8H-carborundum (P6_3mc), started as P63mc (form 1) | DFT-PBEsol (remark: doubtful: the k-mesh, or the interpolation on it, may be too coarse) | isotropic average of the lattice thermal conductivity tensor at 300 K 345.2 W/m-K | lattice contribution to the c-axis thermal conductivity at 300 K 253.9 W/m-K | Tr(κ_L)/3 at 300 K with zero isotopic mass variance 391.2 W/m-K [measured: SiC (4H, P63mc): thermal conductivity 345 W/(m K) (single crystal, along c, 300 K, semi-insulating); SiC (hexagonal (4H/6H)): thermal conductivity 500 W/(m K)]
TiIrBi (F-43m) | r2SCAN+D4 | minimum energy spacing between the highest and second-highest valence bands near the band edge 0.00 eV | lowest hole effective mass in any crystal direction 0.89 m_0 | effective hole mass m_h* along the direction of largest mass 0.89 m_0 | splitting between the top two valence bands at the VBM 0.00 eV
BaSn4Te5 (I4/m), temperature: 300 | self-consistent phonons (a learned potential corrected by PBEsol, on DFT's structure as the potential relaxed it when warm) | static ω_min in the superlattice (300 K, SCPH, PBEsol-corrected MLIP) 18 cm⁻¹ | lowest static phonon frequency among modes that double the unit cell at 300 K from SCPH using a potential corrected to PBEsol 20 cm⁻¹ | lowest static ω_opt(Γ) (SCPH, 300 K, PBEsol-corrected potential) 26 cm⁻¹ | static frequency of the lowest zone-center optical phonon, if polar, at 300 K (SCPH, PBEsol-corrected potential) 26 cm⁻¹ | lattice anharmonicity σ from SCPH at 300 K, structure optimised using a machine-learned force field with a PBEsol correction 0.40 | SCPH volume V at T = 300 K using an interatomic potential corrected to PBEsol 34.04 Å³ per atom
TaO(BO3) (Pmma) | r2SCAN, harmonic | r2SCAN-calculated lowest optical vibrational frequency at Γ (minus sign for imaginary modes) 51 cm⁻¹ | highest Γ-point phonon frequency without LO-TO splitting (r2SCAN) 1435 cm⁻¹ | lowest cell-doubling phonon frequency (r2SCAN, negative if imaginary) 15 cm⁻¹ | largest imaginary phonon frequency (r2SCAN, given as negative, 0 if none) 0 cm⁻¹ | r²SCAN maximum phonon frequency ω_max 1644 cm⁻¹ | mode-averaged phonon frequency ω_avg from the r2SCAN meta-GGA 517 cm⁻¹
La2CI2 (R-3m) | DFT-HSE06 | calculated electronic band gap 0.97 eV
Ti2H3 (P-4m2) | DFT-PBEsol | square-wire resistivity ρ (w = 8 nm, T = 300 K) 45.7 uOhm cm | density × phonon-limited electrical resistivity at 300 K 132.6 μΩ cm g/cm³
MoP (molybdenum monophosphide) (P-6m2), +0.8% uniaxial strain along [0001] | AM05 | calculated electronic band gap 0.00 eV [measured: unstrained MoP (P-6m2): band gap 0 eV (a metal, no gap)]
NbVO5 (Cmcm) | DFT-HSE06 | calculated direct band gap 3.37 eV
Hg2CdBr2F4 (P-3m1) | r2SCAN+D4 | density 6.46 g cm⁻³ | formation energy ΔE_cp relative to the most competing phases 87 meV per atom
Y2HgS4 (Fd-3m), temperature: 300 | DFT-r2SCAN | lattice contribution to the thermal conductivity at 300 K, maximized over direction (Boltzmann equation, r2SCAN functional) 1.70 W/m-K | r2SCAN BTE phonon thermal conductivity κ_ph in the direction of poorest heat conduction at 300 K 1.70 W/m-K | ratio of largest to smallest principal lattice thermal conductivity at 300 K from the phonon Boltzmann equation at the r²SCAN level 1.00 | isotopically pure average lattice thermal conductivity at 300 K (r2SCAN, BTE) 1.70 W/m-K | r2SCAN BTE mode-averaged phonon linewidth normalized by frequency at 300 K 3.1 % | fraction of the phonon thermal conductivity carried by interband tunneling at 300 K (r2SCAN BTE) 14 %
Nd2SbTe3 (P-4m2) | r2SCAN+rVV10 | density 7.29 g cm⁻³ | formation energy ΔE_cp relative to the most competing phases 7 meV per atom | density of states at the Fermi energy 0.13 per eV per atom
Au3RhCl6 (C2/m) | DFT-HSE06 | calculated electronic band gap 2.40 eV
HfRe2N (I4/mmm) | DFT-r2SCAN | atomic volume 13.5 Å³ per atom
Cd2SbP2Br (C2/c) | DD-RSH-CAM with spin-orbit coupling | calculated DD-RSH-CAM minimum direct gap minus fundamental gap 0.34 eV
Cs2BaO4 (I-42d) | PET-MAD, harmonic (on a structure that the potential relaxed and DFT didn't) | frequency of the softest zone-centre optic mode with a machine-learning interatomic potential (negative when imaginary) 24 cm⁻¹ | MLIP highest zone-center phonon frequency without the non-analytical correction 858 cm⁻¹ | MLIP-predicted frequency of the softest cell-doubling mode (negative for an unstable mode) -27 cm⁻¹ | frequency of the most unstable phonon mode with a machine-learned interatomic potential (negative, or 0 if all modes are stable) -27 cm⁻¹ | MLIP maximum phonon frequency 859 cm⁻¹
RuOsBeO (P3m1) | DFT-r2SCAN | reflectivity at 58.4 nm (TDDFT) 33.4 % | reflectivity at 30.4 nm (TDDFT) 1.28 % | attenuation length at a wavelength of 58.4 nm from time-dependent DFT 3.9 nm | attenuation length at a wavelength of 30.4 nm from time-dependent DFT 20.3 nm